DFT results

DFT-r2SCAN gives IrPtAl$_{2}$ (space group P4/mmm) (remark: doubtful: it includes the strain energy of another functional's geometry) a ΔE$_{f}$ of -1.0 eV/atom.
r2SCAN+U predicts that RbFe(SO$_{4}$)$_{2}$ (space group C2/m) has a ΔE$_{f}$ of -1.8 eV/atom.
DFT-PBE gives KBaNbSe$_{4}$ (space group P2$_{1}$/m) (spin-paired calculation) a ΔE$_{f}$ of -1.3 eV/atom.
As measured, LiNiO2 (R-3m) has a formation enthalpy of -593.2 kJ/mol (powder, 298 K, high-temperature oxide melt drop solution calorimetry). r2SCAN+U predicts that LiNiO$_{2}$ (space group P2$_{1}$/c) has a ΔE$_{f}$ of -1.5 eV/atom.